First-principles data

PBEsol gives zinc-blende ZnS (space group F-43m) a volume of 19 Å³ per atom. Measurements on it find a volume of 19.84 Å³/atom (diffraction). r²SCAN+rVV10 gives tetragonal V₃O₂F₄ (space group P4₁2₁2) a volume of 11 Å³ per atom. r2SCAN predicts that monoclinic OsLa₄Br₄ (space group C2/c) has a volume of 34 Å³ per atom. r²SCAN+rVV10 gives Bi2HgS4 (space group C2/m) a volume of 29 Å³ per atom. r2SCAN gives LiCa2AgP2 (space group Pnma) a volume of 20 Å³ per atom. r²SCAN+D4 gives monoclinic Ge₃Si₂Te₅ (space group Cm) a volume of 27 Å³ per atom. r²SCAN+D3(BJ)-ATM predicts that LaNbO4 (space group I41/a) (at 9 GPa) has a volume of 13 Å³ per atom. In experiments on LaNbO4 (C2/c) at ambient pressure, the volume is 13.95 Å³/atom (diffraction). PBEsol gives SrPd3Cu2 (space group P6/mmm) a volume of 17 Å³ per atom.